First-principles data

Formula & Symmetry & System & experiment & Theory & Theoretical bandgap energy [eV] \\
\hline
rutile ruthenium(IV) oxide & - & P = 3 GPa & RuO2 (P42/mnm) at ambient pressure: band gap = 0 eV (a metal, no gap) & optB88-vdW & 0.00 \\
RbLiF$_2$ & C2/c & - & - & an optimally tuned hybrid with spin-orbit coupling & 12.02 \\
CaSnO3 & R3c & - & CaSnO3 (Pnma): optical gap = 4.44 eV (at an unstated temperature) & hybrid DFT (HSE06) & 3.98 \\
PtHf$_2$N$_2$I$_4$ & C2/m & - & - & DD-r²SCANH with spin-orbit coupling & 2.09 \\
tetragonal InTe & I4/mcm & - & band gap = 0.22 eV (polycrystal, optical absorption) & hybrid DFT (HSE06) & 0.14 \\
CoOF (cobalt oxyfluoride) & Pmn2$_1$ & - & - & r²SCANh & 2.29 \\
cubic boron arsenide & F$\bar{4}$3m & +2.4% biaxial strain in (001), no Poisson relaxation & unstrained BAs (cubic (zinc blende), F-43m): band gap = 1.82 eV (single crystal, 300 K, UV-visible absorption) & PBE0@PBE & 2.12 \\
MgCN$_2$ (magnesium cyanamide) & R$\bar{3}$m & (0001)-plane biaxial strain: +1.2% & - & HSE06@PBE & 5.18 \\
L12 AuCu$_3$ & Pm$\bar{3}$m & P = 4 GPa & AuCu3 (Pm-3m) at ambient pressure: band gap = 0 eV (a metal, no gap) & DFT (LDA) & 0.00 \\
BePdF6 & P-1 & - & - & r²SCAN+rVV10 & 1.62 \\
Li2CrO4 & Fd-3m & - & - & hybrid DFT (HSE06) & 3.63 \\
rock-salt CdTe & Fm-3m & - & CdTe (sphalerite, F-43m): band gap = 1.5 eV (at Γ) & BLYP & 0.00 \\
α-BiBO & C2 & - & band gap = 4.55 eV (single crystal) & an optimally tuned hybrid with spin-orbit coupling & 6.41 \\
InGa$_2$Al$_3$As$_6$ & Cm & - & - & B3LYP & 2.01 \\
InOF & Cmmm & - & - & DFT (r2SCAN) & 1.88 \\
RbKAuAs & P2$_1$/m & - & - & hybrid DFT (HSE06) & 1.53 \\
Hg1 Na2 Sn1 Te4 & I$\bar{4}$2m & - & - & r²SCAN+rVV10 & 0.32 \\
RbAlSiO4 & P63 & - & - & DFT (LDA) & 4.28 \\
YSeCl & Pmmn & - & - & DD-r²SCANH with spin-orbit coupling & 3.89 \\
rock-salt BaS & Fm-3m & +1.5% biaxial strain in the (111) plane & unstrained BaS (rock salt, Fm-3m): band gap = 3.8 eV & DFT-PBEsol & 2.00 \\
CaPb$_4$O$_5$ & I4/m & - & - & DFT (r2SCAN) & 0.96 \\
Ti$_3$Co$_3$Ge$_2$Si & P$\bar{6}$ & sheared by +4.5% between the [11$\bar{2}$0] and [1$\bar{1}$00] axes & - & r²SCAN+rVV10 & 0.00 \\
HgIn$_2$Se$_2$ & P$\bar{6}$m2 & - & - & r²SCAN+rVV10 & 0.99 \\
CsLi(N$_3$)$_2$ & P2$_1$/c & - & - & hybrid DFT (HSE06) & 5.85 \\
C (carbon) & Fd$\bar{3}$m & - & band gap = 5.45 eV (diamond) & GW (G0W0 from PBE) & 5.44 \\
ZrWO$_5$ & I4mm & P = 6 GPa & - & DFT-PBEsol & 1.49 \\
wurtzite lithium chloride & - & - & LiCl (Fm-3m): band gap = 9.4 eV & DFT (LDA) & 5.50 \\
Mo2Sn3S10 & C2/m & -2.4% uniaxial strain along [010] & - & optB88-vdW & 0.00 \\
layered lithium niobite & - & - & - & DFT-PBEsol & 1.66 \\
zinc-blende boron phosphide & - & +2.4% biaxial strain in (001), no Poisson relaxation & unstrained BP (zinc blende, F-43m): band gap = 2.0 eV & GW (G0W0 from PBE) & 1.65 \\
HfTiN$_2$ & P4/mmm & 1/1 SL & - & DFT (r2SCAN) & 0.00 \\
Sr$_2$(BH$_4$)I$_3$ & P3m1 & - & - & hybrid DFT (HSE06) & 4.74 \\